Q: What does r2SCAN+rVV10 give for Nb3Tl2Br9 [#12]?
A: The shear modulus G is 7.1 GPa, the elastic modulus (E) is 19.1 GPa, the ν is 0.35, the ρ is 5.82 g cm⁻³, the bulk modulus is 21.0 GPa and the universal anisotropic index is 3.3.

Task: estimate the DFT-r2SCAN result for Ga4ZnCu3Ca2 [#115].
Answer: shear modulus G 31.0 GPa, elastic modulus (E) 82.0 GPa, ν 0.32, ρ 5.78 g cm⁻³, bulk modulus 76.8 GPa and universal anisotropic index 0.46

Measurements on CaV2O6 (C2/m) find a bulk modulus of 49.1 GPa (powder, high-pressure synchrotron X-ray diffraction).
Q: What does DFT-r2SCAN give for CaV2O6 [P-31m]?
A: The shear modulus G is 46.6 GPa, the elastic modulus (E) is 124 GPa, the ν is 0.33, the ρ is 3.75 g cm⁻³, the bulk modulus is 111 GPa and the universal anisotropic index is 2.3.

Task: estimate the r2SCAN+rVV10 result for C7H6Br2N4Zn [#14].
Answer: shear modulus G 7.2 GPa, elastic modulus (E) 18.8 GPa, ν 0.31, ρ 2.44 g cm⁻³, bulk modulus 14.6 GPa and universal anisotropic index 3.3

Task: estimate the DFT-r2SCAN result for BiLuO3 [#15].
Answer: shear modulus G 47.2 GPa, elastic modulus (E) 118 GPa, ν 0.25, ρ 9.26 g cm⁻³, bulk modulus 73.7 GPa and universal anisotropic index 0.49

Q: What does DFT-r2SCAN give for TiGaSi [Cmcm]?
A: The shear modulus G is 90.5 GPa, the elastic modulus (E) is 219 GPa, the ν is 0.21, the ρ is 5.40 g cm⁻³, the bulk modulus is 123 GPa and the universal anisotropic index is 0.44.

Task: estimate the DFT-r2SCAN result for WTa6 [#148].
Answer: shear modulus G 74.6 GPa, elastic modulus (E) 201 GPa, ν 0.35, ρ 17 g cm⁻³, bulk modulus 216 GPa and universal anisotropic index 0.03

Q: What does r2SCAN+U+rVV10 give for MnPbGeO4 [#62]?
A: The shear modulus G is 28 GPa and the elastic modulus (E) is 75 GPa.

Task: estimate the DFT-r2SCAN result for IrV9 [#12].
Answer: shear modulus G 52.1 GPa, elastic modulus (E) 145 GPa, ν 0.39, ρ 8.17 g cm⁻³, bulk modulus 218 GPa and universal anisotropic index 0.86

Task: estimate the DFT-r2SCAN result for MgCa2Sr [#99].
Answer: shear modulus G 10.3 GPa, elastic modulus (E) 26.3 GPa, ν 0.27, ρ 1.98 g cm⁻³, bulk modulus 19.0 GPa and universal anisotropic index 2.9

Q: What does DFT-r2SCAN give for La3Co2In3 [C2/m]?
A: The shear modulus G is 20.8 GPa, the elastic modulus (E) is 55.8 GPa, the ν is 0.34, the ρ is 7.49 g cm⁻³, the bulk modulus is 53.8 GPa and the universal anisotropic index is 15.

Task: estimate the DFT-r2SCAN result for PdAu2F8 [P21/c].
Answer: shear modulus G 14.7 GPa, elastic modulus (E) 37.7 GPa, ν 0.28, ρ 6.86 g cm⁻³, bulk modulus 23.5 GPa and universal anisotropic index 2.0

Q: What does r2SCAN+rVV10 give for ZrSrSe3 [#62]?
A: The shear modulus G is 30 GPa and the elastic modulus (E) is 75 GPa.

Task: estimate the DFT-r2SCAN result for Ga2CoFe [#139].
Answer: shear modulus G 75.3 GPa, elastic modulus (E) 195 GPa, ν 0.29, ρ 8.67 g cm⁻³, bulk modulus 154 GPa and universal anisotropic index 0.68

Task: estimate the DFT-r2SCAN result for CoBe3O [P-4m2].
Answer: shear modulus G 73.5 GPa and elastic modulus (E) 191 GPa

Task: estimate the DFT-r2SCAN result for Al5Pt6Mg [#12].
Answer: shear modulus G 56.0 GPa, elastic modulus (E) 153 GPa, ν 0.36, ρ 12.6 g cm⁻³, bulk modulus 185 GPa and universal anisotropic index 2.6

Q: What does DFT-r2SCAN give for Sc3IrZn3Ge2 [P-62m]?
A: The shear modulus G is 56.4 GPa, the elastic modulus (E) is 144 GPa, the ν is 0.28, the ρ is 7.17 g cm⁻³, the bulk modulus is 108 GPa and the universal anisotropic index is 0.39.

Q: What does DFT-r2SCAN give for AlMn3La2Sr2Si4B12 [#5]?
A: The shear modulus G is 96 GPa and the elastic modulus (E) is 225 GPa.

Q: What does DFT-r2SCAN give for Zr5Sb3S [#193]?
A: The shear modulus G is 57.8 GPa, the elastic modulus (E) is 150 GPa, the ν is 0.30, the ρ is 7.51 g cm⁻³, the bulk modulus is 121 GPa and the universal anisotropic index is 0.15.

Task: estimate the DFT-r2SCAN result for VNbCaO6 [#163].
Answer: shear modulus G 51.3 GPa, elastic modulus (E) 134 GPa, ν 0.31, ρ 4.14 g cm⁻³, bulk modulus 103 GPa and universal anisotropic index 1.4

Task: estimate the DFT-r2SCAN result for RuPtO4 [#109].
Answer: shear modulus G 95.4 GPa, elastic modulus (E) 256 GPa, ν 0.34, ρ 9.31 g cm⁻³, bulk modulus 260 GPa and universal anisotropic index 4.9

Q: What does r2SCAN+rVV10 give for C16H17NO4SZn [P21]?
A: The shear modulus G is 5.3 GPa, the elastic modulus (E) is 13.9 GPa, the ν is 0.31, the ρ is 1.63 g cm⁻³, the bulk modulus is 11.2 GPa and the universal anisotropic index is 2.1.

Task: estimate the DFT-r2SCAN result for SnNa5P3 [#14].
Answer: shear modulus G 18.0 GPa, elastic modulus (E) 45.5 GPa, ν 0.27, ρ 2.66 g cm⁻³, bulk modulus 32.0 GPa and universal anisotropic index 0.13

Q: What does DFT-r2SCAN give for antiperovskite NiFe3N?
A: The shear modulus G is 55.2 GPa, the elastic modulus (E) is 152 GPa, the ν is 0.38, the ρ is 7.47 g cm⁻³, the bulk modulus is 205 GPa and the universal anisotropic index is 0.45.

Task: estimate the DFT-r2SCAN result for Ru2AuZn9 [P4/mmm].
Answer: shear modulus G 47.3 GPa, elastic modulus (E) 127 GPa, ν 0.35, ρ 9.82 g cm⁻³, bulk modulus 139 GPa and universal anisotropic index 1.4

Q: What does DFT-r2SCAN give for KZr3O2N2 [P-3m1]?
A: The shear modulus G is 104 GPa and the elastic modulus (E) is 259 GPa.

Q: What does DFT-r2SCAN give for TiCo2Si [#225]?
A: The shear modulus G is 117 GPa and the elastic modulus (E) is 299 GPa.

Q: What does r2SCAN+rVV10 give for BiSr2GeS5 [#36]?
A: The shear modulus G is 25.3 GPa, the elastic modulus (E) is 64.5 GPa, the ν is 0.28, the ρ is 4.63 g cm⁻³, the bulk modulus is 45.9 GPa and the universal anisotropic index is 0.74.

Task: estimate the r2SCAN+rVV10 result for HfBa2Te4 [#11].
Answer: shear modulus G 8.0 GPa, elastic modulus (E) 21.7 GPa, ν 0.36, ρ 5.77 g cm⁻³, bulk modulus 24.2 GPa and universal anisotropic index 11

Task: estimate the DFT-PBEsol result for Al2ZnNi [#136].
Answer: shear modulus G 71 GPa and elastic modulus (E) 177 GPa

Q: What does DFT-r2SCAN give for CdHfN2 [P3m1]?
A: The shear modulus G is 64 GPa and the elastic modulus (E) is 171 GPa.

Task: estimate the r2SCAN+rVV10 result for In2SeS [#160].
Answer: shear modulus G 19.0 GPa, elastic modulus (E) 48.6 GPa, ν 0.28, ρ 5.70 g cm⁻³, bulk modulus 34.9 GPa and universal anisotropic index 0.47